DFT results

HSE06 predicts that Ga$_{2}$SeTe$_{2}$ (Imm2) (at 4 GPa) has a calculated E$_{gap}$ of 1.66 eV. Experimentally, Ga2SeTe2 (defect zincblende with ordered vacancy planes, F-43m) at ambient pressure has a band gap of 1.22 eV (optical transmission and reflectance).
HSE06 gives Eu$_{2}$Ca$_{2}$P$_{2}$O (I4/mmm) a calculated E$_{gap}$ of 0.68 eV.
HSE06 with spin-orbit coupling predicts that PbSiH$_{3}$ (P$\bar{3}$m1) has a calculated E$_{gap}$ of 0.98 eV.
HSE06 predicts that SnLi$_{2}$Se$_{3}$ (Cc) has a calculated E$_{gap}$ of 2.19 eV.
r2SCAN predicts that SnNbTi$_{2}$ (Cmcm) has a calculated E$_{gap}$ of 0.00 eV.
rev-vdW-DF2 gives ZrSeTe (P2$_{1}$/m) (at 2 GPa) a calculated E$_{gap}$ of 0.00 eV.
PBEsol predicts that CsNaCd2Sb2 (P-3m1) (-1.5% uniaxial strain along [1-100]) has a calculated E$_{gap}$ of 0.00 eV.
r2SCAN+U+rVV10 predicts that CuAg$_{4}$Cl$_{8}$ (C2/m) has a calculated E$_{gap}$ of 0.00 eV.
HSE06 predicts that Au$_{3}$V (P4/nmm) has a calculated E$_{gap}$ of 0.00 eV.
PBEsol+DMFT predicts that hexagonal Mn$_{3}$Ge (P6$_{3}$/mmc) (-2.4% biaxial strain in the (11-20) plane) has a calculated E$_{gap}$ of 0.00 eV. When unstrained Mn3Ge (phase not stated) is measured, the band gap is 0 eV (a metal, no gap).
r2SCAN+rVV10 gives TlRbI$_{2}$ (R$\bar{3}$m) a calculated E$_{gap}$ of 3.41 eV.
HSE06 predicts that 10H-zinc sulfide (-1.6% biaxial strain in the (0001) plane) has a calculated E$_{gap}$ of 3.44 eV. In experiments on unstrained ZnS (phase not stated), the band gap is 3.8 eV (298 K).